Simulation summary

crystal & space group & system & theory & remark & result & experiment \\
\hline
PbF2 & Fm-3m & at 15 GPa & PBEsol & - & volume 14.8 Å³/atom & PbF2 (Fm-3m) at ambient pressure: volume 18.02 Å³/atom (diffraction) \\
WMo2Te2O15 & Cc & - & r²SCAN & - & calculated least direct gap 2.15 eV & - \\
FeCsF3 & C2/m, #12 & - & r2SCAN+U & - & density 4.88 g/cm³; energy above competing phases -14 meV/atom & - \\
UBeBa2O6 & Fm-3m, #225 & - & r2SCAN+U & - & calculated least direct gap 2.27 eV & - \\
orthorhombic indium monosulfide & - & (001) slab, d_slab = 5.9 Å & HSE06@PBE & - & calculated smallest direct gap 1.753 eV & bulk InS (orthorhombic, Pnnm): smallest direct gap 2.58 eV (single crystal, 10 K, optical absorption) \\
SnGe2Si3N8 & C2 & -1% biaxial strain in the (001) plane & HSE06@PBE & - & calculated band gap 3.78 eV & - \\
WVTa2C2 & P3m1, #156 & - & PBEsol & - & resistivity times mean free path, ρλ (in the basal plane) 13.01 10⁻¹⁶ Ω m²; resistivity times mean free path, ρλ (along c) 12.76 10⁻¹⁶ Ω m²; Poisson's ratio (Hill average) 0.280; longitudinal speed of sound in a polycrystal 5.799 km/s; transverse speed of sound in a polycrystal 3.204 km/s; elastic Debye temperature 457.3 K & - \\
cubic sodium antimonide & - & - & PET-OMAD-S (machine-learned potential) & - & lowest optical phonon at the zone centre (negative if imaginary) 84.84 cm⁻¹ & - \\
B1 rubidium hydride & - & - & PET-OMAD-S (machine-learned potential) & - & volume 26.1 Å³/atom & volume 27.35 Å³/atom (298 K, diffraction) \\
C15 ScIr2 & Fd-3m & (111) surface & PBE & - & surface energy 2.08 J/m2 & - \\
ZrICl & P2_1/m, #11 & - & HSE06+D3 & - & energy of formation -1.41 eV/atom & - \\
red lead (Pb3O4) & Pbam, #55 & - & r²SCAN & - & energy of formation -1.13 eV/atom & Pb3O4 (P42/mbc): formation enthalpy -718.4 kJ/mol, or -1.064 eV/atom (298.15 K) \\
cesium tin bromide (CsSnBr3) & Cmcm, #63 & - & HSE06 & - & calculated least direct gap 2.67 eV & - \\
Ga2TeSe & Fmmm, #69 & - & PET-OMAD-S (machine-learned potential) & - & lowest optical phonon at the zone centre (negative if imaginary) -44.27 cm⁻¹ & - \\
CuCa2 & I4/mmm, #139 & - & r²SCAN & - & net moment 0.00 μB/atom & - \\
ZnCuCsSe2 & I4/m, #87 & - & r²SCAN & - & net moment 0.00 μB/atom & - \\
HfMgLa2O6 & P2_1/c, #14 & - & r²SCAN & - & electronic permittivity 4.33; lowest optical vibration at Γ 82 cm⁻¹; highest vibration at Γ, with the longitudinal shift 693 cm⁻¹; mean frequency of the polar vibrations 175 cm⁻¹ & - \\
AuGaO3 & Pmma & gap: HSE06, wavelength: 589, thickness: 500 & PBE with spin-orbit coupling, by independent particles and with the shift to HSE06's gap, at 589 nm & - & refractive index at 589 nm, if that lies below the direct gap with spin-orbit coupling 2.44; birefringence at 589 nm, if that lies below the direct gap with spin-orbit coupling 0.601 & - \\
ruthenium dioxide (RuO2) & P4_2/mnm, #136 & uniaxial [110] strain of +0.75% & PBEsol & - & mean transverse strain -0.122 % & - \\
TaTi2B4 & Pmm2, #25 & - & r²SCAN & - & energy above competing phases 19 meV/atom & - \\
SnPbS2 & Pmc2_1, #26 & - & HSE06 & - & calculated least direct gap 1.58 eV & - \\
wurtzite CdS & P63mc & - & PBEsol & without LO-TO splitting & top optical phonon 296 cm-1 & CdS (F-43m): highest zone-centre phonon 246 cm⁻¹ (film, 4.1 nm, 100 K, in situ resonant Raman) \\
PdAuInSb & P3m1, #156 & - & PET-OMat-S (machine-learned potential) & without LO-TO splitting & top optical phonon 180 cm-1 & - \\
CuLi2SiP & Amm2, #38 & - & r²SCAN & - & calculated band gap 0.00 eV & - \\
GaZnMg & P6_3mc, #186 & - & r²SCAN & - & energy of formation -0.12 eV/atom & - \\
LiMg2B4 & Immm & - & r²SCAN & - & net moment 0.00 μB/atom & - \\
θ-CuAl2 & - & at 6 gigapascals & PBEsol & - & volume 13.8 Å³/atom & CuAl2 (I4/mcm) at ambient pressure: volume 14.96 Å³/atom (diffraction) \\
YbBa3B8S16 & P422, #89 & - & r²SCAN & - & energy of formation -1.09 eV/atom & - \\
Cd2CsAs2 & I4/mmm, #139 & - & r²SCAN & - & spin polarisation of the current, negative for the minority spin 0.0 %; lowest plasma frequency of any direction 1.80 eV; highest plasma frequency of any direction 3.08 eV; resistivity times mean free path 27.7 10⁻¹⁶ Ω m²; resistivity times mean free path, along the best axis 21.7 10⁻¹⁶ Ω m²; resistivity times mean free path, along the worst axis 61.1 10⁻¹⁶ Ω m² & - \\
Bi2SrO6 & P-31m, #162 & (0001) slab & band alignment in G0W0 (on r2SCAN's bands) & - & surface ionisation energy by G0W0 6.73 eV; surface electron affinity by G0W0 at the most stable face 3.60 eV & - \\
Os2LuSi2 & I4/mmm, #139 & - & PBEsol & - & density 12.65 g/cm³; states at Fermi level 0.54 per eV per atom & - \\
InGaS2 & P-3m1 & sheet, 1 layer & PBE+D3(BJ) & - & cleavage energy 0.29 J/m2 & - \\